Simulation summary

Within DFT (r2SCAN), Pd2Ir2Co [P-3m1] is found to have a formation energy of 0.02 eV per atom. Within DFT-PBEsol, Ag2Pd [I4/mmm] is found to have an atomic volume of 15.8 Å3/atom. rock-salt MgSe [Fm-3m] was studied in SCAN, where its formation energy equals -1.43 eV per atom. In the lab, it shows a formation enthalpy of -272.3 kJ/mol, or -1.411 eV/atom (rocksalt, 298 K). Within r²SCAN+rVV10, Heusler SnMnRh2 is found to have a formation energy of -0.62 eV per atom. AgScSe2 [R-3m] (temperature: 600, bands: hse06, carriers: electrons, doping: 19) was studied in phonons at Γ and the response to a field (r²SCAN+rVV10), where its zero-frequency dielectric constant ε(0) given to AMSET equals 24.9 and its effective polar phonon energy equals 25 meV. Mn2BeSi2O7 [P-42_1m] was studied in r²SCAN+U+rVV10, where its maximum atomic magnetic moment μ_max equals 4.33 μ_B, its μ0M equals 0.00 T and its energy advantage of parallel spin alignment over the best alternative arrangement equals -2 meV per magnetic atom. Within DFT (r2SCAN), Hf5ScAs6Se12 [P31m] is found to have an atomic volume of 25.7 Å3/atom. Co15Y2Li2 [C2/m] was studied in DFT (r2SCAN), where its density equals 7.33 g/cm^3, its energy relative to competing phases equals 42 meV per atom, its E_coh per atom equals 4.36 eV per atom and its density of states at the Fermi level equals 0.67 per eV per atom. Within r²SCAN+rVV10, Ir2BaGe2 [I4/mmm] is found to have a formation energy of -0.69 eV per atom. SmTeBr [Pnma] was studied in DFT (r2SCAN), where its mean linear thermal expansion coefficient at 300 K within the full quasi-harmonic approximation (r2SCAN) equals 17.9 ×10⁻⁶ K⁻¹, its absolute ratio of negative- to positive-Grüneisen mode contributions to thermal expansion at 300 K, calculated with r²SCAN equals 0.0 %, its lowest principal thermal expansivity at 300 K from r²SCAN equals 10.1 ×10⁻⁶ K⁻¹, its r2SCAN linear thermal expansion coefficient (LTEC) along the direction of maximum expansion at 300 K equals 20.9 ×10⁻⁶ K⁻¹ and its lowest axial thermal expansivity at 300 K from DFT with the r2SCAN functional equals 10.1 ×10⁻⁶ K⁻¹. Within DFT-PBEsol, Zn2SeTe [P-4m2] (pressure: 4 GPa) is found to have a lowest zone-center optical phonon frequency (negative if imaginary) of 54.36 1/cm, a Tr(κL)/3 at 300 K of 12.40 W/m·K, an in-plane (⊥ c) lattice thermal conductivity at 300 K of 12.79 W/m·K, a c-axis lattice thermal conductivity at 300 K of 11.63 W/m·K and a mean phonon thermal conductivity κph at 300 K, excluding phonon-isotope scattering of 12.96 W/m·K. Within DFT-PBE, a two-dimensional (2D) nanosheet of TaSe2 is found to have a length of lattice vector a of 3.502 angstrom, a mean nearest-neighbor separation of 2.611 angstrom and a distance between the outermost atomic planes of 3.305 angstrom. Within DFT (r2SCAN), ZnMg4CaP4 [P3m1] is found to have a formation energy of -0.90 eV per atom. antifluorite Li2S was studied in DFT-PBEsol, where its atomic volume equals 15.1 Å3/atom. Measurements on it find a volume of 15.62 Å³/atom (diffraction). Within r²SCAN+rVV10, the (021) face of RhLaSi2 [Cmcm] is found to have a vacuum work function of 2.89 eV. Within HSE06@PBE, a two-dimensional (2D) nanosheet of PbCl2 (two monolayers stacked with a 180° twist, chlorine above chlorine) is found to have a computed smallest direct gap of 4.414 eV. SnAuLi2 [F-43m] was studied in DFT-PBEsol (remark: without LO-TO splitting), where its maximum zone-center phonon frequency (no LO-TO splitting) equals 345 1/cm. TiMnNaI6 [P312] (double counting: following, kelvin: 600) was studied in PBEsol+DMFT at 600 K, paramagnetic, where its paramagnetic bandgap Eg calculated with DMFT equals 0.5 eV, its DMFT long-time local moment along one axis in the paramagnetic state, maximum over sites equals 4.8 μ_B and its maximum instantaneous local moment along a single axis (DMFT) equals 4.86 μ_B. ReLi2Na3O6 [C2/m] was studied in an optimally tuned hybrid (PBE-based, with a spin-orbit correction), where its computed lowest direct band gap minus fundamental band gap from the optimally tuned hybrid equals 0.07 eV. Pa2CaN4 [Pnma] was studied in DFT (r2SCAN), where its formation energy equals -1.81 eV per atom. Within DFT (r2SCAN), NaLi2NbS4 [I-42m] is found to have a net magnetic moment μ of 0.00 μ_B/atom. Within DFT-PBE, Nb7C3Te8 [P-3m1] is found to have a density of 7.00 g/cm^3, an energy relative to competing phases of 20 meV per atom, an E_coh per atom of 5.60 eV per atom and a density of states at the Fermi level of 0.36 per eV per atom. OsPdP6 [C2/m] was studied in DFT (r2SCAN), where its density equals 6.05 g/cm^3, its energy relative to competing phases equals 31 meV per atom, its E_coh per atom equals 4.51 eV per atom and its density of states at the Fermi level equals 0.05 per eV per atom. L12 PdAu3 was studied in DFT (LDA), where its atomic volume equals 15.9 Å3/atom.